At the r²SCAN level, NbCo4Al3Ge (R3m) shows a ρ of 6.95 g/cm^3, a ΔE vs. competing phases of 142 meV atom⁻¹, a cohesive energy E_c of 4.83 eV atom⁻¹ and a N(E_F) of 0.44 per eV per atom. According to GGA-PBEsol, B2 CoAl (Pm-3m) has a ρ of 6.360 g/cm^3, a mean nearest-neighbour (NN) spacing of 2.442 Å, a length of lattice vector a of 2.820 Å and a Co-site bond length averaged over the 8 nearest neighbours of 2.442 Å. In experiments on CoAl (Pm-3m), the density is 6.07 g/cm³ (pycnometric) and a = 2.86 Å. According to r²SCAN, O4PY (F-43m, No. 216) has a ρ of 2.05 g/cm^3, a ΔE vs. competing phases of 261 meV atom⁻¹ and a cohesive energy E_c of 6.18 eV atom⁻¹. In experiments on O4PY (xenotime (zircon type), I41/amd), the density is 4.307 g/cm³ (299 K, X-ray diffraction). According to r²SCAN, YZr3S6 (C2/m) has a ρ of 4.18 g/cm^3, a ΔE vs. competing phases of 13 meV atom⁻¹, a cohesive energy E_c of 5.88 eV atom⁻¹ and a N(E_F) of 0.47 per eV per atom.